Li₂O₃Si (Cmc2₁)
functional: r2SCAN+rVV10
mean atomic volume: 9.7 Å3/atom
experiment: volume = 9.84 Å³/atom (diffraction)

IrRbS₂ (R3̄m)
functional: r2SCAN+rVV10
mean atomic volume: 20.8 Å3/atom

Co₃CuO₄ (P2₁/m)
functional: r2SCAN+U
mean atomic volume: 9.8 Å3/atom

CrTi2Te6 (P-3m1)
functional: r2SCAN+rVV10
mean atomic volume: 26.8 Å3/atom

O₈PmRbSe₂ (P3̄)
functional: r²SCAN
mean atomic volume: 18.6 Å3/atom

InV₃ (Pm3̄n)
functional: vdW-DF3-opt1
mean atomic volume: 14.8 Å3/atom

Ba₂GeO₄ (I4/mmm)
functional: PBEsol+D3
mean atomic volume: 14.7 Å3/atom

Ag₂BrCl (Fmm2)
functional: GGA-PBEsol
mean atomic volume: 29.9 Å3/atom

KNa2FeO3 (Pnma)
functional: r²SCAN
mean atomic volume: 14.6 Å3/atom
experiment: volume = 14.69 Å³/atom (diffraction)

As₇Mn₁₂Y₂ (P6̄)
functional: r²SCAN
mean atomic volume: 16.2 Å3/atom

ZnSn₀.₁₂₅Si₀.₈₇₅P₂ (I4̄2d), random solid solution
functional: r²SCAN
mean atomic volume: 19.4 Å3/atom

F₆NbSr (R3̄m)
functional: r²SCAN
mean atomic volume: 21.2 Å3/atom

ErHBr2 (R3m)
functional: r2SCAN+rVV10
mean atomic volume: 21.4 Å3/atom

C₁₄H₁₇FN₂O₂S (P2₁)
functional: r2SCAN+rVV10
mean atomic volume: 9.1 Å3/atom

D88 Si₃Ti₅
functional: rVV10
mean atomic volume: 15.5 Å3/atom
experiment: volume = 15.57 Å³/atom (diffraction)

CsFeO2 (Fd-3m)
functional: r2SCAN+rVV10
remark: not the ground state
mean atomic volume: 19.7 Å3/atom